Electron affinity
- tin: 1.11 eV
- antimony: 1.05 eV
- tellurium: 1.97 eV
- iodine: 3.06 eV
- xenon: no stable anion
- cesium: 0.47 eV
- barium: 0.14 eV
- lanthanum: 0.56 eV
- cerium: 0.60 eV
- praseodymium: 0.11 eV